Computed values

Q: What does DFT-r2SCAN give for Zr2RhGe (space group Pmc2_1)?
A: The computed bandgap energy is 0.00 eV.

Task: estimate the HSE06+D3 result for Cd4ZnSe5 (space group R3m).
Answer: computed bandgap energy 1.63 eV

Q: What does DFT-HSE06 give for Rb3HgCl5 (space group I4/mcm)?
A: The computed bandgap energy is 3.91 eV.

Q: What does MS-B86bl give for C4HN5 (space group P2_1/c) (+1.6% biaxial strain in the (010) plane)?
A: The computed bandgap energy is 4.31 eV.

Q: What does DFT-HSE06 give for Ra3Bi2MgO9 (space group P-3m1)?
A: The computed bandgap energy is 0.47 eV.

Q: What does DFT-HSE06 give for K7O2IBr2 (space group I4/mmm)?
A: The computed bandgap energy is 2.19 eV.

Task: estimate the DFT-HSE06 result for C6H5O4N3 (space group P2_1/c).
Answer: computed bandgap energy 2.71 eV

Task: estimate the DFT-HSE06 result for Ba2VO3(PO4) (space group Cm).
Answer: computed bandgap energy 4.93 eV

Task: estimate the DFT-HSE06 result for C2H8Li2N10O3 (space group P-1).
Answer: computed bandgap energy 5.20 eV

Task: estimate the B3LYP+SOC result for ZnIn2SiP4 (space group I-42m).
Answer: computed bandgap energy 2.23 eV

Q: What does DFT-HSE06 give for CuP2 (copper diphosphide) (space group C2/c)?
A: The computed bandgap energy is 0.00 eV.
When CuP2 (P21/c) is measured, the band gap is 1.55 eV (optical absorption edge at room temperature).

Q: What does DFT-r2SCAN give for a (110) slab of La2Ti2O7 (lanthanum dititanate) (space group C2/m) (17.3 Å film)?
A: The computed bandgap energy is 4.32 eV.
Experimentally, bulk La2Ti2O7 (P21) has an optical gap of 4.0 eV.

Q: What does DFT-HSE06 give for CoTi2Te4 (space group C2/m)?
A: The computed bandgap energy is 0.00 eV.

Q: What does DFT-r2SCAN give for Ca4Bi6O13 (space group Amm2)?
A: The computed bandgap energy is 2.27 eV.
In experiments on it, the band gap is 2.82 eV (powder, diffuse reflectance).

Q: What does DFT-HSE06 give for C22H16Cl2CuN8O8 (space group P-1)?
A: The computed bandgap energy is 3.20 eV.

Q: What does DD-r2SCANH give for Sm3ErO6 (space group R-3) (remark: 4f levels left out)?
A: The computed bandgap energy is 6.65 eV.